Calculated properties

Calculations on InGa₂I₃ (space group I4/mmm, #139) with r2SCAN+rVV10 yield a cell volume per atom of 36.6 Å³/atom.

With r2SCAN meta-GGA, we obtain for Ti2VAu (space group P4/mmm) a cell volume per atom of 15.8 Å³/atom.

Calculations on TmLuS₂Br₂ (space group Pmm2, #25) with r2SCAN+rVV10 yield a cell volume per atom of 27.7 Å³/atom.

With optPBE-vdW, we obtain for Hf₃PN (space group Cmcm, #63) a cell volume per atom of 15.6 Å³/atom.

Calculations on Li₂NiMn₂AlO₈ (space group P2₁2₁2₁, #19) with r2SCAN+U yield a cell volume per atom of 9.4 Å³/atom.

With r2SCAN meta-GGA, we obtain for GdZn₃O₄ (space group P3̄m1, #164) a cell volume per atom of 14.2 Å³/atom.

With r2SCAN meta-GGA, we obtain for Ni₃Zn₂Si (space group Cmmm, #65) a cell volume per atom of 11.3 Å³/atom.

Calculations on BaEu₄Cd (space group P4/mmm, #123) with HISS (remark: doubtful: it relaxed to a cell whose proportions differ from the given one's by over 8%) yield a cell volume per atom of 48.1 Å³/atom.

Calculations on Sr₂ZnAsN (space group P2₁/m, #11) with r2SCAN meta-GGA yield a cell volume per atom of 22.6 Å³/atom.

With r2SCAN meta-GGA, we obtain for TaNi₁₄Sn (space group P4/mmm, #123) a cell volume per atom of 11.4 Å³/atom.

Calculations on LaCu₉Ga₂ (space group I4₁/amd, #141) with r2SCAN meta-GGA yield a cell volume per atom of 14.1 Å³/atom.

Calculations on Pt₇Ga (space group Fm3̄m, #225) with DFT (PBEsol) yield a cell volume per atom of 14.9 Å³/atom.

With r2SCAN meta-GGA, we obtain for Ba3Sr2Ca2 (space group C2/m) a cell volume per atom of 56.3 Å³/atom.

Calculations on Sn₈S₄SeTe₃ (space group C2/m, #12) (uniaxial strain ∥ [001]: -2%) with GAM yield a cell volume per atom of 31.3 Å³/atom.

Calculations on Ba₆Zn₇F₂₆ (space group C2/m, #12) with r2SCAN+rVV10 yield a cell volume per atom of 13.8 Å³/atom. In the lab, it shows a volume of 14.16 Å³/atom (diffraction).

With r2SCAN+U, we obtain for Mg₂NiO₃ (space group C2/m, #12) a cell volume per atom of 9.2 Å³/atom.

With r2SCAN+rVV10, we obtain for Y₂OBr₃ (space group C2/m, #12) a cell volume per atom of 25.1 Å³/atom.

With r2SCAN+D3(BJ)-ATM, we obtain for V₂Mo₃ (space group R3̄m, #166) a cell volume per atom of 14.5 Å³/atom.

With r2SCAN meta-GGA, we obtain for LiCo₂Ge (space group Fm3̄m, #225) a cell volume per atom of 10.8 Å³/atom. When it is measured, the volume is 11.41 Å³/atom (diffraction).

Calculations on SmZnPO (space group R3̄m, #166) with r2SCAN meta-GGA yield a cell volume per atom of 17.2 Å³/atom.

Calculations on Sc2AlGa (space group P4/mmm) with r2SCAN meta-GGA yield a cell volume per atom of 18.9 Å³/atom.

With HSE06 hybrid DFT, we obtain for Sr3AsP2 (space group P-62m) a cell volume per atom of 29.3 Å³/atom.

With r2SCAN+rVV10, we obtain for KZnInCl4 (space group P21/m) a cell volume per atom of 27.4 Å³/atom.

With r2SCAN meta-GGA, we obtain for Fe2Ni3Pd3 (space group Pmmm) a cell volume per atom of 12.7 Å³/atom.

Calculations on Nb₂AuC (space group R3̄m, #166) ((101̄0) biaxial strain, ε = +1%) with HSE06 hybrid DFT yield a cell volume per atom of 15.0 Å³/atom.

Calculations on TlMn(PO₄)₂ (space group R3̄, #148) with r2SCAN+U yield a cell volume per atom of 11.8 Å³/atom.

Calculations on SbAs (space group R3m) with r2SCAN+rVV10 yield a cell volume per atom of 25.9 Å³/atom. Experiment gives SbAs (R-3m) a volume of 25.35 Å³/atom (diffraction).

Calculations on Ti₆CuGa (space group P4/mmm, #123) with r2SCAN meta-GGA yield a cell volume per atom of 16.1 Å³/atom.

Calculations on RbH2AsO4 (space group Fdd2) with r2SCAN meta-GGA yield a cell volume per atom of 14.3 Å³/atom.

With HSE12, we obtain for ZrPd₂Ga (space group Fm3̄m, #225) a cell volume per atom of 16.4 Å³/atom.

With r2SCAN meta-GGA, we obtain for Sc13In2 (space group P-1) a cell volume per atom of 24.4 Å³/atom.

Calculations on ZrTa2W (space group P4/mmm) with vdW-DF-cx yield a cell volume per atom of 18.3 Å³/atom.